Simulation summary

## half-Heusler zirconium nickel tin
GGA-PBE results
elastic constant C33: 233 GPa
elastic constant C44: 67.1 GPa
elastic constant C66: 67.1 GPa

## Ge3Se2Te in P3m1, no. 156
r²SCAN+rVV10 results
elastic constant C33: 37.79 GPa
elastic constant C44: 34.41 GPa
νH: 0.219
aggregate compressional wave velocity VP: 3.632 km s⁻¹
speed of sound (shear waves, polycrystal): 2.179 km s⁻¹
θD from elastic constants: 248.0 K

## SrMg2Bi2 in P-3m1
r²SCAN results
elastic constant C33: 66.35 GPa
elastic constant C44: 27.21 GPa
νH: 0.217
aggregate compressional wave velocity VP: 3.531 km s⁻¹
speed of sound (shear waves, polycrystal): 2.122 km s⁻¹
θD from elastic constants: 220.1 K

## Sr2ScTaO6 in P4/mmm, no. 123
SOGGA results
elastic constant C33: 359.8 GPa
elastic constant C44: 84.57 GPa
νH: 0.248
aggregate compressional wave velocity VP: 6.891 km s⁻¹
speed of sound (shear waves, polycrystal): 3.987 km s⁻¹
θD from elastic constants: 558.1 K

## CuMnO2 in C2/m, no. 12
DFT-LDA results
elastic constant C33: 598 GPa
elastic constant C44: 45.7 GPa
elastic constant C66: 84.0 GPa

## Hf4Mo in R-3m, no. 166, on the lattice of Ta4Mo
GGA-PBEsol results
elastic constant C33: 316.8 GPa
elastic constant C44: 55.72 GPa
νH: 0.359
aggregate compressional wave velocity VP: 4.308 km s⁻¹
speed of sound (shear waves, polycrystal): 2.019 km s⁻¹
θD from elastic constants: 262.7 K

## Ta4AlC3 MAX phase
r²SCAN results
elastic constant C33: 444 GPa
elastic constant C44: 144 GPa
elastic constant C66: 175 GPa

## cadmoselite (cadmium selenide)
MS2 results
elastic constant C33: 80.7 GPa
elastic constant C44: 12.6 GPa
elastic constant C66: 14.1 GPa
experiment: C33 = 81.7 GPa (hexagonal, 298 K, ultrasound), C44 = 13.4 GPa, C66 = 14.45 GPa (single crystal, 298 K)

## cubanite (CuFe2S3) in Pnma, no. 62
HSE06+D3 results
remark: D3 may have made this false
elastic constant C33: 106 GPa
elastic constant C44: 22.0 GPa
elastic constant C66: 17.4 GPa

## HfZrS2Te2 in P3m1
optB88-vdW results
elastic constant C33: 32.58 GPa
elastic constant C44: 5.80 GPa
νH: 0.280

## perovskite potassium magnesium fluoride
revTPSS results
elastic constant C33: 134 GPa
elastic constant C44: 46.7 GPa
elastic constant C66: 46.7 GPa
experiment: C44 = 49.83 GPa

## Ti6C in P-31m, no. 162
HISS results
elastic constant C33: 325.7 GPa
elastic constant C44: 99.39 GPa
νH: 0.222
aggregate compressional wave velocity VP: 8.013 km s⁻¹
speed of sound (shear waves, polycrystal): 4.792 km s⁻¹
θD from elastic constants: 633.3 K